DFT results

Rh$_{3}$PdSn$_{4}$ [Pm] / r2SCAN / energy above hull: 0.0 meV/atom / cohesive energy: 4.68 eV/atom / states at Fermi level: 0.41 per eV per atom / unenhanced Sommerfeld coefficient: 7.76 mJ/(mol K²) / density: 9.79 g/cm³ / formation energy with spin-orbit coupling: -0.496 eV/atom
Ni$_{3}$Se$_{8}$ [R$\bar{3}$] / r2SCAN / energy above hull: 31 meV/atom / cohesive energy: 3.34 eV/atom / states at Fermi level: 0.38 per eV per atom / unenhanced Sommerfeld coefficient: 9.9 mJ/(mol K²) / density: 6.30 g/cm³
rocksalt indium monophosphide (InP) / PBEsol / mean linear thermal expansion coefficient at 300 K: 16.20 10⁻⁶/K / mean Grüneisen parameter at 300 K: 2.105 / heat capacity at constant pressure at 300 K: 49.72 J/(mol K) / entropy at 298.15 K: 74.20 J/(mol K) [expt.: InP (F-43m): linear thermal expansion coefficient 4.6 10⁻⁶/K (300 K), Grüneisen parameter 0.6 (high-temperature value, thermal expansion), heat capacity 47 J/(mol K) (300 K, calorimetry), standard entropy 59.8 J/(mol K) (298.15 K, evaluated compilation)]
ScCuGa$_{5}$ [P4/mmm] / r2SCAN / energy above hull: 30 meV/atom / cohesive energy: 3.46 eV/atom / states at Fermi level: 0.35 per eV per atom / unenhanced Sommerfeld coefficient: 5.74 mJ/(mol K²) / density: 6.51 g/cm³
VCuPd$_{2}$ [F222] / PBEsol+DMFT / electronic heat capacity coefficient γ: 26.576 mJ/(mol K²)
SrHf$_{2}$CoP$_{4}$ [R3m] / PET-OMat, harmonic, on a structure that the potential relaxed and DFT didn't / ratio of the lowest phonon gap's upper edge to its lower (1 if there is no gap) by a learned potential: 1.06 / zero-point energy by a learned potential: 39.4 meV per atom / vibrational entropy at 298 K by a learned potential: 232.0 J/(mol K)
Y$_{4}$In$_{2}$CN [P$\bar{3}$m1] / r2SCAN / energy above hull: 109 meV/atom / cohesive energy: 5.07 eV/atom / states at Fermi level: 0.43 per eV per atom / unenhanced Sommerfeld coefficient: 8.08 mJ/(mol K²) / density: 5.74 g/cm³
Ti2Pd2Sn [R-3m], (0001) surface, 4.7 Å film / PBEsol+DMFT / electronic heat capacity coefficient γ: 32.495 mJ/(mol K²)
Pd$_{3}$Te$_{4}$ [Fd$\bar{3}$m] / r2SCAN+rVV10 / energy above hull: 41 meV/atom / cohesive energy: 3.66 eV/atom / states at Fermi level: 0.60 per eV per atom / unenhanced Sommerfeld coefficient: 9.94 mJ/(mol K²) / density: 7.86 g/cm³ / formation energy with spin-orbit coupling: -0.316 eV/atom
BiZn$_{2}$IrO$_{8}$ [Cmmm] / r2SCAN / energy above hull: 81 meV/atom / cohesive energy: 3.91 eV/atom / states at Fermi level: 0.13 per eV per atom / unenhanced Sommerfeld coefficient: 3.7 mJ/(mol K²) / density: 7.92 g/cm³ / formation energy with spin-orbit coupling: -0.960 eV/atom
Ti$_{2}$V$_{5}$Al [P4/mmm] / PBEsol+DMFT at 600 K with a fixed double counting / magnetic ions' share of the states at the poorer edge of the gap by DMFT, taken as 0 if there is no gap or a wide band sets it: 0.00 % / electronic heat capacity coefficient by DMFT: 56.8 mJ/(mol K²)
Cs$_{2}$YCu$_{3}$F$_{12}$ [C2/m] / r2SCAN / energy above hull: 34 meV/atom / cohesive energy: 4.23 eV/atom / states at Fermi level: 0.03 per eV per atom / unenhanced Sommerfeld coefficient: 1.1 mJ/(mol K²) / density: 4.42 g/cm³